LaPtGe (I41md): calculated and measured properties

### Bulk modulus
| source | value | notes |
|---|---|---|
| experiment | 144 GPa | tetragonal, non-centrosymmetric ordered alpha-ThSi2 type, 300 K, high-pressure synchrotron powder XRD |
| PBEsol | 111 GPa | calculated |
| r2SCAN | 108 GPa | calculated |

### Electron-phonon coupling
| source | value | notes |
|---|---|---|
| experiment | 0.67 | tetragonal LaPtSi-type, ordered ternary variant of alpha-ThSi2, by McMillan's formula, specific heat and Tc |
| r2SCAN | 0.95 | calculated |
| PBEsol + spin-orbit coupling | 0.86 | calculated |
| PBEsol | 0.931 | calculated |

### Lattice constant c
| source | value | notes |
|---|---|---|
| experiment | 14.965 Å | tetragonal LaPtSi-type, ordered ternary variant of alpha-ThSi2, 300 K, powder XRD |
| experiment | 14.955 Å | powder XRD |
| PBE | 15.11 Å | calculated |
| r2SCAN | 15.02 Å | calculated |
| PBEsol | 14.92 Å | calculated |